Simulation summary

At the PBEsol, harmonic level, Sr<sub>2</sub>NiRh (space group R3m) shows a PBEsol first phonon gap edge ratio (upper/lower, 1 if gapless) of 1.25, a ZPE (PBEsol) of 23.0 meV per atom and a phonon entropy at 298 K calculated with the PBEsol functional of 163.6 J/(mol K).
According to PBEsol, harmonic, Sc<sub>3</sub>ZnO (space group Pm-3m) has a PBEsol first phonon gap edge ratio (upper/lower, 1 if gapless) of 1.18, a ZPE (PBEsol) of 45.2 meV per atom and a phonon entropy at 298 K calculated with the PBEsol functional of 132.0 J/(mol K).
According to PBEsol, harmonic, MnCoB<sub>3</sub> (space group Cmcm) has a PBEsol first phonon gap edge ratio (upper/lower, 1 if gapless) of 1.29, a ZPE (PBEsol) of 85.4 meV per atom, a phonon entropy at 298 K calculated with the PBEsol functional of 72.0 J/(mol K) and a harmonic volumetric specific heat at 298 K calculated with PBEsol of 3.714 MJ/(m³·K).
At the PBEsol, harmonic level, Ni<sub>5</sub>Ge<sub>3</sub> (space group C2/c) (element: Ge) shows a PBEsol first phonon gap edge ratio (upper/lower, 1 if gapless) of 1, a ZPE (PBEsol) of 33.8 meV per atom, a phonon entropy at 298 K calculated with the PBEsol functional of 252.8 J/(mol K), a mean vibration frequency ⟨ω⟩ of germanium atoms with the PBEsol functional of 175 cm-1, a mean force constant of Ge (PBEsol) of 154 N/m and a PBEsol rms displacement of Ge along one axis at 0 K of 0.0407 Å.
At the PBEsol, harmonic level, anti-Th3P4-type La<sub>4</sub>Bi<sub>3</sub> shows a PBEsol first phonon gap edge ratio (upper/lower, 1 if gapless) of 1, a ZPE (PBEsol) of 15.5 meV per atom and a phonon entropy at 298 K calculated with the PBEsol functional of 347.9 J/(mol K).
According to PBEsol, harmonic, LaHg3 (space group P63/mmc) has a PBEsol first phonon gap edge ratio (upper/lower, 1 if gapless) of 1, a ZPE (PBEsol) of 12.5 meV per atom and a phonon entropy at 298 K calculated with the PBEsol functional of 223.2 J/(mol K).
According to PBEsol, harmonic, SnGe2O6 (space group C2/c) has a PBEsol first phonon gap edge ratio (upper/lower, 1 if gapless) of 1.02, a ZPE (PBEsol) of 73.0 meV per atom and a phonon entropy at 298 K calculated with the PBEsol functional of 177.3 J/(mol K).
According to PBEsol, harmonic, Rb<sub>2</sub>In<sub>2</sub>As<sub>2</sub>O (space group C2/m) (element: In) has a PBEsol first phonon gap edge ratio (upper/lower, 1 if gapless) of 2.53, a ZPE (PBEsol) of 25.1 meV per atom, a phonon entropy at 298 K calculated with the PBEsol functional of 292.6 J/(mol K), a mean vibration frequency ⟨ω⟩ of indium atoms with the PBEsol functional of 128 cm-1, a mean force constant of In (PBEsol) of 145 N/m and a PBEsol rms displacement of In along one axis at 0 K of 0.0402 Å.
At the PBEsol, harmonic level, Au3Cd5 (space group I4/mcm) (element: Au) shows a PBEsol first phonon gap edge ratio (upper/lower, 1 if gapless) of 1, a ZPE (PBEsol) of 16.9 meV per atom, a phonon entropy at 298 K calculated with the PBEsol functional of 392.0 J/(mol K), a mean vibration frequency ⟨ω⟩ of gold atoms with the PBEsol functional of 79 cm-1, a mean force constant of Au (PBEsol) of 94 N/m and a PBEsol rms displacement of Au along one axis at 0 K of 0.03896 Å.
At the PBEsol, harmonic level, layered lithium cobaltate (LiCoO2) (space group R-3m, #166) shows a PBEsol first phonon gap edge ratio (upper/lower, 1 if gapless) of 1, a ZPE (PBEsol) of 76.3 meV per atom and a phonon entropy at 298 K calculated with the PBEsol functional of 54.0 J/(mol K). As measured, it has a standard entropy of 52.44 J/(mol K) (298.15 K, adiabatic calorimetry).
According to PBEsol, harmonic, Tb<sub>5</sub>YN<sub>4</sub> (space group P-3m1) (element: Y) has a PBEsol first phonon gap edge ratio (upper/lower, 1 if gapless) of 1.24, a ZPE (PBEsol) of 43.7 meV per atom, a phonon entropy at 298 K calculated with the PBEsol functional of 287 J/(mol K), a mean vibration frequency ⟨ω⟩ of yttrium atoms with the PBEsol functional of 96 cm-1, a mean force constant of Y (PBEsol) of 51 N/m and a PBEsol rms displacement of Y along one axis at 0 K of 0.0466 Å.
At the PBEsol, harmonic level, LaAuAl<sub>3</sub> (space group I4mm) (element: Au) shows a PBEsol first phonon gap edge ratio (upper/lower, 1 if gapless) of 1.29, a ZPE (PBEsol) of 35.6 meV per atom, a phonon entropy at 298 K calculated with the PBEsol functional of 159.5 J/(mol K), a mean vibration frequency ⟨ω⟩ of gold atoms with the PBEsol functional of 94 cm-1, a mean force constant of Au (PBEsol) of 141 N/m and a PBEsol rms displacement of Au along one axis at 0 K of 0.0334 Å.
According to PBEsol, harmonic, CaSm<sub>2</sub>Ni<sub>2</sub> (space group R-3m) (element: Ca) has a PBEsol first phonon gap edge ratio (upper/lower, 1 if gapless) of 1, a ZPE (PBEsol) of 23.8 meV per atom, a phonon entropy at 298 K calculated with the PBEsol functional of 204.5 J/(mol K), a mean vibration frequency ⟨ω⟩ of calcium atoms with the PBEsol functional of 112 cm-1, a mean force constant of Ca (PBEsol) of 31 N/m and a PBEsol rms displacement of Ca along one axis at 0 K of 0.0638 Å.